DFT results

According to r2SCAN, La$_{2}$PtGe$_{3}$ (No. 69) has an interband ε2 (3 eV) of 14 and an interband ε2 (5 eV) of 10.
At the r2SCAN+rVV10 level, the (0001) face of ScInTe$_{3}$ (No. 160) (remark: may be polar) shows a surface energy of 0.23 J/m².
According to r2SCAN, ZrNb$_{2}$WO$_{10}$ (No. 1) has a net moment of 0.00 μB per atom.
According to r2SCAN, Ba$_{2}$Mn$_{3}$CuSb$_{3}$Te (No. 129) has a volume of 27.6 Å³ per atom.
At the TM level, Mn4Fe2GeSi (P-4m2) (-1.2% biaxial strain in the (001) plane) (remark: doubtful) shows a density of states within about 0.2 eV of the Fermi level of 0.347 states/eV per atom, a spin polarisation near the Fermi level of 76.03 % and a largest spin moment on one atom of 2.342 μB.
According to r2SCAN+SOC, the (110) face of Cs$_{2}$KIrF$_{6}$ (No. 225) (6.4 Å film) has a surface electron affinity of 1.17 eV.
At the r2SCAN level, Rb$_{4}$MgCdPb$_{2}$ (No. 12) shows a mean electron mass of 0.22 electron masses.
At the r2SCAN's bands fitted to HSE06's (with spin-orbit coupling) level, LiGa$_{6}$Si (No. 166) (temperature: 900, bands: hse06, carriers: holes, doping: 19) shows a band gap of the bands used, in HSE06 with spin-orbit coupling of 0.52 eV.
At the LDA level, L12 ZrPt$_{3}$ (No. 221) shows a volume of 15.6 Å³ per atom. As measured, it has a volume of 15.88 Å³/atom (diffraction).
According to r2SCAN, BaYPt$_{2}$P$_{2}$ (No. 164) has a permittivity at 633 nm (ε1) of -1.7 and a permittivity at 633 nm (ε2) of 9.4.
According to PET-OMAD-S (machine-learned potential), CaAuZn$_{2}$Si (No. 107) has a lowest optical phonon at the zone centre (negative if imaginary) of 95.15 cm⁻¹.
At the r2SCAN level, Ca3Mg4Zn4 (Immm) shows a volume of 23.6 Å³ per atom.
According to r2SCAN, KMgBiCl$_{6}$ (No. 149) (at 3 GPa) has a hole mass (harmonic mean over directions) of 2.517 m_e.
According to PET-MAD-S 1.6 (machine-learned potential), CuPt4Al5 (P4/m) (remark: doubtful: it relaxed to a cell whose proportions differ from the given one's by over 8%) has a lowest optical phonon at the zone centre (negative if imaginary) of 59.84 cm⁻¹.
According to r2SCAN, Li4BeH6 (Cc) has a nearest neighbours (Be–H) of 1.42 Å and a nearest neighbours (Li–H) of 1.83 Å.
According to r2SCAN, gamma-Y2Si2O7 (P21/c) (at 600 K) has a lattice thermal conductivity within one 100 nm grain (a) of 2.4 W/(m K), a lattice thermal conductivity within one 100 nm grain (b) of 2.5 W/(m K) and a lattice thermal conductivity within one 100 nm grain (c) of 2.7 W/(m K).
According to r2SCAN+rVV10, Na3Bi2USe6 (C2/m) has a volume of 26.6 Å³ per atom.
According to GAM, the (110) surface of AuSnInSe3 (Cmcm) (11.5 Å film) has a surface electron affinity of 4.61 eV.
According to r2SCAN, Sr$_{4}$CaO$_{5}$ (No. 87) has a rms displacement along one axis at 298 K (Sr) of 0.075 Å, a rms displacement along one axis at 298 K (Ca) of 0.083 Å and a rms displacement along one axis at 298 K (O) of 0.088 Å.
At the vdW-DF3-opt1 level, Li$_{2}$ClI (No. 122) (-3% biaxial strain in the (001) plane) shows an energy relative to the unstrained cell of 2.995 meV/atom and a mean in-plane stress, positive in tension of -0.634 GPa.
At the optB88-vdW level, CuInCl$_{4}$ (No. 12) shows a lowest optical phonon at the zone centre (negative if imaginary) of 10.84 cm⁻¹.
According to r2SCAN, InGa$_{5}$ (No. 65) has a nearest neighbours (Ga–Ga) of 2.77 Å and a nearest neighbours (In–Ga) of 3.00 Å.
According to r2SCAN, OsGe2 (C2/m) has a reflectance (450 nm) of 49 %, a reflectance (550 nm) of 47 %, a reflectance (633 nm) of 44 % and a reflectance (650 nm) of 44 %.
At the r2SCAN level, the Mössbauer signal from 151Eu nuclei in EuAuAs (No. 194) shows an isomer shift against EuF3 (Eu) of -11.4 mm/s, a quadrupole coupling (Eu) of -0.46 mm/s, a field gradient Vzz (Eu) of -0.37 ×10²¹ V/m² and a field gradient's asymmetry (Eu) of 0.00.